- orthorhombic BaCuScSe₃ (011) surface [#63], Cu termination above 2 Se, from the bulk band edges: hybrid DFT (HSE06) surface electron affinity (EA) 4.0 eV
- tetragonal Ba₂Mg₄In₃Sn [#115]: DFT (r2SCAN) Ba-site V_zz 3.02 ×10²¹ V/m², η_Q(Ba) 0.69, magnitude of e²qQ/h at the Ba site 17.2 MHz, highest nuclear quadrupole resonance frequency of barium 9.28 MHz, Sn-site V_zz -16.0 ×10²¹ V/m², η_Q(Sn) 0.00
- rhombohedral Sc₅Zr₃N₈ [#166]: DFT (PBEsol) K_0 234 GPa
- rhombohedral calcium metastannate [#148], point defect v_Sn: r2SCAN with HSE06 band edges (3-/4-) transition level above the valence band 3.71 eV, (3-/4-) transition level below the conduction band 1.09 eV
- BaCaCrF7 [P2/c]: r2SCAN+U stiffness coefficient c44 23.0 GPa, stiffness coefficient c55 23.0 GPa, stiffness coefficient c66 37.0 GPa, stiffness coefficient c15 -3.2 GPa, stiffness coefficient c25 6.1 GPa, stiffness coefficient c35 -3.4 GPa
- CsTmS2 [P63/mmc]: r2SCAN+rVV10 electron density-of-states effective mass 1.1 m_0, effective density of states in the conduction band at room temperature 2.9e+19 per cm³, energy separation to the next conduction band 0.42 eV, m_h 1.2 m_0, hole DOS mass m_dh 3.6 m_0, hole effective density of states (Nv) at room temperature 1.7e+20 per cm³
- trigonal Li₂SnI₆ [#162]: r2SCAN+rVV10 average volume per atom 35 Å^3/atom
- AlTi₄N₃ MAX phase: DFT-LDA (remark: the same as without the splitting, since it is a metal in LDA) highest Γ phonon frequency (with NAC) 639 cm⁻¹
- orthorhombic CaLaAu₃ [#63]: DFT (r2SCAN) avg. Bader vol. (Ca) 14.3 Å^3, avg. Bader vol. (La) 22.2 Å^3, avg. Bader vol. (Au) 29.1 Å^3
- tetragonal GeSi₅ [#119]: DFT (r2SCAN) (remark: doubtful: two programs disagree under PBEsol) κ_L along the c axis at room temperature 57.39 W/m·K
- triclinic LiTl₂AgF₈ [#2]: DFT (r2SCAN) E_above_hull 46 meV per atom, cohesive energy of the solid 3.35 eV per atom, mass density 6.80 g/cm³, formation energy with SOC -2.018 eV per atom
- tetragonal HfNi₈ [#139]: DFT (r2SCAN) DOS at E_F with SOC 0.92 per eV per atom, E_coh (SOC) 4.88 eV per atom
- rhombohedral CaPbCdHfO₆ [#146]: DFT (r2SCAN) average volume per atom 14 Å^3/atom
- triclinic AcB₂O₄Br [#2]: hybrid DFT (HSE06) calculated minimum direct band gap 5.90 eV, calculated band-gap energy (incl. SOC) 5.85 eV, calculated minimum vertical band gap in the presence of SOC 5.85 eV
- tetragonal LaMg₄Ge₂ [#136]: DFT (r2SCAN) ρλ product along the least favorable axis 28.7 ×10⁻¹⁶ Ω m²
- orthorhombic CaAlPO [#26]: DFT (r2SCAN) Ca-site V_zz -2.95 ×10²¹ V/m², η_Q(Ca) 0.26, magnitude of e²qQ/h at the Ca site 2.92 MHz, highest nuclear quadrupole resonance frequency of calcium 0.621 MHz, Al-site V_zz 1.73 ×10²¹ V/m², η_Q(Al) 0.13
- monoclinic K₃Ho(PO₄)₂ [#11]: DFT (r2SCAN) electron polaron coupling constant α 3.46, electron polaron binding energy 174 meV, electron effective mass including polaronic renormalisation 1.2 m_0, mean polar LO phonon energy 48 meV
- rhombohedral W₂Mo₅ [#166]: DFT (r2SCAN) first-neighbor distance r(Mo–Mo) 2.73 Å, nearest-neighbour bond length d(W–Mo) 2.73 Å, first-neighbor distance r(W–W) 2.73 Å
- monoclinic Tl₂BiAsTe₄ [#10]: r2SCAN+rVV10 E_above_hull 27 meV per atom, cohesive energy of the solid 2.76 eV per atom, mass density 7.67 g/cm³, formation energy with SOC -0.163 eV per atom
- CaMgOS [Pca21]: DFT (r2SCAN) formation enthalpy -2.6 eV per atom
- tetragonal Sc₂Zr₂CoNiZn₂ [#107], pressure: 8 GPa: hybrid DFT (HSE06) frequency of the lowest Γ-point optical mode (negative values denote imaginary frequencies) 97.76 cm⁻¹
- orthorhombic lanthanum orthochromite [#74]: r2SCAN+U E_above_hull 0.0 meV per atom, mass density 6.75 g/cm³; vs observed: LaCrO3 (perovskite, Pnma): density = 6.773 g/cm³ (from unit-cell volume)
- RbK2GeF8 [P2/m]: DFT (r2SCAN) Rb-site V_zz 5.57 ×10²¹ V/m², η_Q(Rb) 0.64, magnitude of e²qQ/h at the Rb site 18.0 MHz, highest nuclear quadrupole resonance frequency of rubidium 9.58 MHz, K-site V_zz -0.89 ×10²¹ V/m², η_Q(K) 0.32
- Hg(OH)F [P212121], (100) surface, ending in half a plane of Hg over H: DFT (r2SCAN) surface energy 0.5 J m⁻²
- delta-niobium(III) nitride: DFT (r2SCAN) unscreened Drude plasma energy 10.01 eV, lowest plasmon excitation energy 16.24 eV, plasmonic quality factor −ε_1/ε_2 at 633 nm 3.6, solar absorptance α_s (opaque) 10 %, visible light transmittance of a 10 nm film 33 %, average interband ε₂ between 800 and 2500 nm 18; vs observed: NbN (Fm-3m): plasma energy = 9.15 eV (film, Drude-Lorentz fit to a published dielectric function)
- film of cubic In₂O₃(100) on trirutile Bi₂MgO₆(100): r2SCAN+rVV10 with HSE06 band edges ΔE_v (film relative to the substrate) -0.01 eV, ΔE_c (film relative to the substrate) 1.52 eV
- tetragonal LaCeCu₂O₂Se₂ [#99]: DFT (r2SCAN) avg. Bader vol. (La) 19.3 Å^3, avg. Bader vol. (Ce) 18.7 Å^3, avg. Bader vol. (Cu) 13.7 Å^3, avg. Bader vol. (O) 12.9 Å^3, avg. Bader vol. (Se) 26.1 Å^3
- tetragonal Ni₈Si [#139], compare: mixture: DFT-LDA LDA equilibrium volume 10.02 Å^3/atom, LDA-calculated formation enthalpy ΔH_f at 0 K -0.229 eV per atom, largest atomic magnetic moment in the local density approximation 0.26 Bohr magnetons
- rock-salt lanthanum monoantimonide [#225]: DFT (PBEsol) formation enthalpy -1.3 eV per atom; vs observed: formation enthalpy = -261.1 kJ/mol (300 K, direct-reaction isoperibol calorimetry)
- monoclinic CaFe₂I₈ [#12]: r2SCAN+U+rVV10 critical temperature for antiferromagnetic order 45 K, mean-field critical temperature 77 K, paramagnetic Curie–Weiss temperature -116 K, width of the magnon spectrum 9.4 meV, maximum magnon velocity v_max 5.1 km/s, lowest magnon propagation speed 2.2 km/s
- Pd8B2As [C2/m]: DFT (r2SCAN) average interband ε₂ between 800 and 2500 nm 34
- triclinic Ag₇CoF₁₂ [#2]: r2SCAN+U electron density-of-states effective mass 2.7 m_0, effective density of states in the conduction band at room temperature 1.1e+20 per cm³, separation between the lowest conduction band and the next one of the same spin 0.00 eV, spin splitting between the conduction band edges 0.51 eV, m_h 4.0 m_0, hole DOS mass m_dh 6.1 m_0